At the DFT (PBEsol) level, HfSi2GeO8 [Cmm2] shows a mean high-frequency relative permittivity of 4.231 and a mean long-wavelength refractive index of 2.057.
According to r²SCAN+U, ZnFe2(SeO3)4 [Pc] has a Vzz at the Zn nucleus of 4.04 ×10²¹ V/m², an asymmetry parameter η of the Zn EFG tensor of 0.36, a modulus of the zinc nuclear quadrupole coupling e²Qq/h of 11.9 MHz and a highest pure quadrupole resonance frequency of zinc of 3.49 MHz.
At the SCAN+rVV10 level, Ti2Nb2Ru [R-3m] shows a volume per atom of 16.2 Å^3/atom.
At the SevenNet-0+D3(BJ) (machine-learned potential) level, monocalcium gallate [P21] shows a lowest optical-branch frequency at the BZ center (negative for an imaginary mode) of 69.12 cm^-1.
At the hybrid DFT (HSE06) level, amorphous Si20.4Ta11.6Al4.4O38.2N25.5 (remark: a learned potential made the glass) shows a theoretical Eg including tail states of 3.370 eV.
At the r²SCAN+U level, SrLa3Mn3CrO12 [R3] shows a spontaneous magnetization of 0.40 T.
According to hybrid DFT (HSE06), the phosphorus self-interstitial in ordered Ga0.875Al0.125P [F-43m] has a donor level (+1/0) above Ev of 1.06 eV, a donor level (+1/0) below Ec of 1.21 eV, an acceptor level (0/-1) above Ev of 1.28 eV and an acceptor level (0/-1) below Ec of 0.99 eV.
According to DFT (PBEsol), RbLiZrF6 [P312] has a compression modulus of 25 GPa.
At the DFT (PBEsol) level, TaIrSi [F-43m] (biaxially strained by -0.75% in the (001) plane) shows a volume per atom of 17.0 Å^3/atom. Measurements on unstrained TaIrSi (Pnma) find a volume of 14.64 Å³/atom (diffraction).
According to r²SCAN with spin–orbit coupling, CsTlMgBr4 [P21/m] has a spin splitting of the valence band of 0.00 meV, a valence-band linear Rashba/Dresselhaus spin-splitting coefficient of 0.00 eV Å, an energy separation of the spin-split conduction bands of 0.00 meV and a spin-splitting parameter α of the conduction band of 0.00 eV Å.
At the DFT (r2SCAN) level, Sm5Ga3 [P4/ncc] shows a stiffness matrix element C11 of 94.4 GPa, a stiffness matrix element C12 of 31.2 GPa, a stiffness matrix element C13 of 43.6 GPa, a stiffness matrix element C33 of 66.3 GPa, a stiffness matrix element C44 of 30.2 GPa and a stiffness matrix element C66 of 33.5 GPa.
At the DFT (r2SCAN) level, the (210) surface of cubic monostrontium ruthenate [Pm-3m] (outermost layer half a layer of SrO, subsurface RuO2) shows an outward shift δz of outer O atoms with respect to mid-slab of -0.17 Å and an outward shift δz of outer Sr atoms with respect to mid-slab of -0.26 Å.